Computed values

Crystal; Symmetry; Case; Method; Remark; Result; experiment
chalcopyrite In0.5Ga0.5P; I-42d; V_{P}, growth conditions most conducive to defect formation; r²SCAN with HSE06 band edges; -; "formation energy in the +3 charge state with the Fermi level at the valence band maximum 1.18 eV; formation energy in the +2 charge state with the Fermi level at the valence band maximum 1.32 eV; formation energy in the +1 charge state with the Fermi level at the valence band maximum 1.14 eV; formation energy in the 0 charge state with the Fermi level at the valence band maximum 2.44 eV; formation energy in the -1 charge state with the Fermi level at the valence band maximum 3.78 eV; formation energy in the -2 charge state with the Fermi level at the valence band maximum 5.53 eV"; -
HgCd2O3; R-3m; -; DFT (r2SCAN); -; formation energy -0.98 eV per atom; -
Tb2Ti2O7; Fd-3m; n-type carriers; r²SCAN + spin-orbit coupling; -; "thermopower S with 1e+18 carriers/cm³ at 900 K -822 μV K⁻¹; thermopower S with 1e+19 carriers/cm³ at 900 K -624 μV K⁻¹; thermopower S with 1e+20 carriers/cm³ at 900 K -428 μV K⁻¹; thermopower S with 1e+21 carriers/cm³ at 900 K -244 μV K⁻¹"; -
SrFeIrSe6; P312; -; DFT (PBEsol); without LO-TO splitting; top zone-centre optical mode 239 cm^-1; -
Sb2Se2Te; R3m; -1% uniaxial strain along [0001]; r²SCAN+D3(BJ); -; "lattice constant a 4.121 angstrom; lattice constant c 29.23 angstrom; calculated density 6.131 g cm⁻³; average nearest-neighbor distance 2.903 angstrom; shortest center-to-vertex distance in the Se coordination polyhedron 2.812 angstrom; longest Se–neighbour distance in the first coordination sphere 3.013 angstrom"; unstrained Sb2Se2Te (R3m): a = 4.112, c = 29.495 Å (diffraction)
Rb4US5; I4/m; -; r²SCAN+rVV10; -; formation energy -1.46 eV per atom; -
Fe3Pt2Pd2Ni3; P4mm; -; EAM (force field); doubtful: it relaxed to a cell whose proportions differ from the given one's by over 8%; "elastic tensor component C44 97.35 GPa; νH 0.373"; -
Ti6CSb; R-3; -; vdW-DF-cx; -; volume 16.0 Å^3/atom; -
YGaO3; P63/mmc; -; DFT (r2SCAN); -; VB1–VB2 splitting 0.33 eV; -
WAs2; C2/m; -; r²SCAN+SOC; -; mean density of states in a window of roughly ±0.4 eV centred on EF 0.373 states/eV per atom; -
Y5MgAl4; P4/mmm; -; DFT (r2SCAN); metallic, and in good metals electrons carry most of the heat; "ratio of bulk modulus to shear modulus 1.62; longitudinal elastic wave velocity (vl) 5.29 km/s; shear wave velocity 3.08 km/s; average sound speed v_avg 3.41 km/s; Debye temperature θD 352 K; lower limit of lattice thermal conductivity 0.76 W/m·K"; -
Cr3Ga on a CdS(0001) substrate; -; -; r²SCAN with HSE06 band edges; this method failed its lab check; "Schottky barrier to the conduction band -0.32 eV; Schottky barrier to the valence band 2.48 eV"; -
P-3m1 CaMg2Bi2(0001)/Fm-3m K2Se(111) junction; -; -; r²SCAN+rVV10; -; "work of separation 0.526 J m⁻²; shortest interatomic distance across the interface 2.54 angstrom; potential step due to the interface dipole 1.58 eV"; -
Cd2GeSiAs4; I-4; Ge on Si's site, in the growth that favours it most; r²SCAN+rVV10 with HSE06 band edges; -; "formation energy in the +1 charge state with the Fermi level at the valence band maximum 0.42 eV; formation energy in the 0 charge state with the Fermi level at the valence band maximum 0.01 eV; formation energy in the -1 charge state with the Fermi level at the valence band maximum 1.99 eV"; -
CrWF6; R-3; -; r²SCAN+U; -; magnetization M 0.00 μB/atom; -
Imma SiB3(010)/I-42d CuGaTe2(110) junction; -; -; r²SCAN+rVV10; -; "work of separation 2.10 J m⁻²; shortest interatomic distance across the interface 2.06 angstrom; potential step due to the interface dipole 1.07 eV"; -